When intermetallic Mn3FeCo4 in P4/mmm, no. 123 is calculated with DFT-r2SCAN, the magnetic moment is 2.14 μB per atom.
When strontium iron silver phosphide (SrFeAgP) in P4/nmm, no. 129 is calculated with DFT-r2SCAN, the mean atoms-in-molecules (AIM) basin volume for Sr is 19.7 Å3, the mean atoms-in-molecules (AIM) basin volume for Fe is 12.0 Å3, the mean atoms-in-molecules (AIM) basin volume for Ag is 26.9 Å3 and the mean atoms-in-molecules (AIM) basin volume for P is 24.8 Å3.
When Sr2GeO4 in Ama2 is calculated with DFT-r2SCAN, the longest center-to-vertex distance in the O coordination polyhedron is 1.773 angstrom.
When Lu2Si2O7 (C2/m) is measured, the optical gap is 7.15 eV (10 K, exciton peak in synchrotron VUV luminescence excitation). We ran GW (G0W0 from r2SCAN) on Lu2Si2O7 in P21/c, no. 14 and found that its calculated energy gap is 7.69 eV.
When Tl2MnBr4Cl2 in I4/mmm is calculated with r2SCAN+U+rVV10, the m*_DOS (electrons) is 0.82 m₀, the conduction band effective density of states N_c at 300 K is 1.9e+19 per cm³, the energy difference from the first conduction band to the next with the same spin is 0.31 eV, the m_h* is 1.0 m₀, the m_h* (DOS) is 2.8 m₀ and the hole effective density of states (Nv) at 300 K is 1.2e+20 per cm³.
When Ca3Cu2Ni(PO4)4 in P21, no. 4 is calculated with r2SCAN+U, the energy above the convex hull is 0.0 meV per atom and the density is 3.57 g/cc.
When conduction electrons in NaCl·2H2O in P21/c, no. 14 is calculated with HSE06 + spin-orbit coupling, the S (900 K, doping 1e+18 cm⁻³) is -542 μV K⁻¹, the S (900 K, doping 1e+19 cm⁻³) is -345 μV K⁻¹ and the S (900 K, doping 1e+20 cm⁻³) is -162 μV K⁻¹.
When C26H38N2 in P-1 is calculated with DFT-HSE06, the calculated minimum direct band gap is 5.04 eV and the calculated band gap including spin-orbit coupling is 5.00 eV.
When BaZnCrF7 in P21/c is calculated with r2SCAN+U, the bulk-to-shear modulus ratio is 2.18, the longitudinal sound velocity is 4.66 km/s, the speed of sound (transverse waves) is 2.49 km/s, the v_m is 2.78 km/s, the Θ_D is 351 K and the amorphous limit of the lattice thermal conductivity is 0.97 W m⁻¹ K⁻¹.
We ran DFT-r2SCAN on Sc6Sn2O in Fm-3m and found that its maximum magnetic moment on an individual atom is 0.34 μ_B, its saturation magnetisation μ_0M_s is 0.29 T, its absolute DOS spin polarization at E_F is 24 % and its min(E_non-FM) − E_FM is 11 meV per magnetic atom.
When a Zn monovacancy in Sr2Zn2O2SeS in P3m1, no. 156 (crystallographic site 1c: x/a = 2/3, y/b = 1/3, z/c = 0.26) is calculated with r2SCAN with HSE06 band edges, the no. of unpaired electrons for defect charge +2 is 0.00, the no. of unpaired electrons for defect charge 0 is 0.00, the no. of unpaired electrons for defect charge -1 is 1 and the no. of unpaired electrons for defect charge -2 is 0.00.
When intermetallic Rh3Al16 in Ccce, no. 68 is calculated with DFT-r2SCAN, the formation enthalpy is -0.45 eV atom⁻¹.
We ran DFT-r2SCAN on scandium iron nickel carbide (ScFe2NiC) in P4/mmm, no. 123 and found that its magnetic moment is 0.00 μB per atom.
We ran DFT-r2SCAN on copper zirconium titanium oxide (CuZrTiO5) in P212121, no. 19 (at 600 kelvin) and found that its phonon thermal conductivity in the a direction inside one 100 nm grain is 2.4 W m⁻¹ K⁻¹, its lattice thermal conductivity along the b axis within a single 100 nm grain is 2.2 W m⁻¹ K⁻¹ and its phonon thermal conductivity in the c direction inside one 100 nm grain is 1.8 W m⁻¹ K⁻¹.
We ran r2SCAN+U on indium titanium vanadium fluoride (InTiVF6) in C2/c, no. 15 and found that its shear elastic modulus is 9.9 GPa, its Young's modulus of elasticity is 27.2 GPa, its Poisson coefficient is 0.37, its density is 3.56 g/cc, its bulk modulus B is 32.3 GPa and its A^U is 0.73.
We ran DFT-r2SCAN on the (010) facet of WSnS3Te in Imm2, no. 44 (t_film = 8.7 Å) and found that its specific surface energy is 0.12 J/m².
We ran DFT-r2SCAN on ZnAlON in Pmc21, no. 26 (remark: signs depend on the cell's orientation) and found that its electronic term of the EO tensor element r13 is 1.31 pm/V, its electronic term of the EO tensor element r51 is 1.30 pm/V, its electronic term of the EO tensor element r23 is -0.15 pm/V, its electronic term of the EO tensor element r33 is 0.12 pm/V and its electronic term of the EO tensor element r42 is -0.15 pm/V.
When SnGeSiO6 in P312, no. 149 is calculated with DFT-r2SCAN, the largest thickness-shear coupling k² is 0.1 %, the max. e31,f (clamped film) is 0.22 C m⁻² and the energy-harvesting figure of merit FOM_max is 0.49 GPa.
We ran DFT-HSE06 on Fe3Al in Fm-3m (+2% biaxial strain in the (001) plane, other dimensions held) (remark: doubtful: the run may have ended in a false, metastable or unconverged electronic or spin state; without LO-TO splitting) and found that its ω_max(Γ) is 305 1/cm.
We ran TASK on ordered CdSnAs0.5P1.5 in C2, no. 5 and found that its calculated direct–fundamental bandgap difference (TASK) is 0.00 eV.
Experiment gives CsVO3 (Pbcm) a volume of 19.11 Å³/atom (diffraction). We ran DFT-PBEsol on cesium vanadium oxide (CsVO3) in Pbcm, no. 57 and found that its cell volume per atom is 19.0 Å³/atom.
When C15H11N3O3 in P-1, no. 2 is calculated with r2SCAN+rVV10, the energy above the convex hull is 355 meV per atom, the energy of cohesion is 5.18 eV atom⁻¹ and the density is 1.54 g/cc.
We ran DFT-r2SCAN on intermetallic Ba2IrZn3Sn4 in P-4m2, no. 115 and found that its calculated energy gap is 0.00 eV.
When Ni6PtSb in Fm-3m is calculated with DFT-r2SCAN, the per-atom electron population of the occupied Sb(5p) states is 3.6 and the centroid of the occupied Sb 5p PDOS (E_F = 0) is -5.61 eV.